crystal  space group  experimental value  method  Sommerfeld constant γ [mJ/(mol K²)]
CuLaSb2  P4/nmm, tetragonal  Sommerfeld coefficient = 4.64 mJ/(mol K²) (by relaxation calorimetry, on a single crystal)  PBEsol with the coupling to phonons  4.36